Simulation summary

According to r²SCAN, NbTa2EuO6 in Immm, No. 71 has a density of 9.38 g/cm³, a cohesive energy of 7.06 eV/atom and a states at Fermi level of 0.10 per eV per atom.
According to GGA-PBEsol, L12 Al3Lu has a density of 5.964 g/cm³, a mean distance to the nearest neighbour of 2.931 Å, a lattice constant a of 4.146 Å and a mean distance from the Lu site to its 12 nearest neighbours of 2.931 Å. In the lab, it shows a = 4.187 Å (powder).
At the GGA-PBEsol level, ZrHfCO in P4/mmm, No. 123 shows a density of states within about 0.2 eV of the Fermi level of 0.350 states/eV per atom, a mean Fermi velocity of 7.675 10⁵ m/s, a shear modulus (Hill average) of 133.8 GPa, a Young's modulus (Hill average) of 339.0 GPa, an elastic constant C11 of 393.2 GPa and an elastic constant C12 of 232.6 GPa.
According to r2SCAN+U+rVV10, Mo2MnI8 in C2/m, No. 12 has a density of 5.14 g/cm³.
According to GGA-PBEsol, dolomite (MgCaC2O6) (at 6 GPa) has a change in volume of -5.580 %.
At the GGA-PBE level, TaNi2 in I4/mmm shows a volume of 13.3 Å³/atom. Experimentally, it has a volume of 13.23 Å³/atom (diffraction).
At the r2SCAN+rVV10 level, K2Ti3O7 in P21/m shows a magnetic moment of 0.00 μB/atom.
According to r2SCAN+rVV10, BiSnNaAs2 in R3m, No. 160 has a magnetic moment of 0.00 μB/atom.
According to r²SCAN, MoPt2-type Pt2V in Immm, No. 71 has a density of 16.95 g/cm³.
At the r²SCAN level, Ni2HfSb in P63/mmc shows a density of 11.15 g/cm³, a cohesive energy of 5.09 eV/atom and a states at Fermi level of 0.66 per eV per atom.
According to GGA-PBEsol, MoTaC2 in P-3m1, No. 164 has a density of states within about 0.2 eV of the Fermi level of 0.563 states/eV per atom, a mean Fermi velocity of 3.936 10⁵ m/s, a shear modulus (Hill average) of 205.2 GPa, a Young's modulus (Hill average) of 511.4 GPa, an elastic constant C11 of 542.9 GPa and an elastic constant C12 of 149.6 GPa.
According to r²SCAN, wurtzite ZnS (input structure: wurtzite (B4)) has a theoretical band gap of 2.81 eV. Experiment gives ZnS (P63mc) a band gap of 3.91 eV (2H, 2 K, gap at Gamma).
At the GGA-PBEsol level, AlBNP in P3m1 (+0.5% uniaxial strain along [11-20]) shows a lattice constant a of 3.156 Å, a lattice constant c of 5.300 Å, a density of 2.997 g/cm³, a mean distance to the nearest neighbour of 1.766 Å, a shortest distance from B to its first shell of neighbours of 1.594 Å and a longest distance from B to its first shell of neighbours of 1.594 Å.
According to PBEsol on HSE06 bands + SOC, zinc-blende GaP has an electron mobility at 300 K (mean over directions) of 281.6 cm²/(V s) and a hole mobility at 300 K (mean over directions) of 237.4 cm²/(V s). Experiment gives it an electron mobility of 190 cm²/(V s) (zinc blende, 300 K) and a hole mobility of 150 cm²/(V s) (zincblende, 300 K).
According to AM05, Ni2C in I4/mcm, No. 140 (in the Ni2B lattice) has a theoretical band gap of 0.00 eV.
At the r²SCAN level, LiScTiO4 in Pmc21 shows a magnetic moment of 0.00 μB/atom.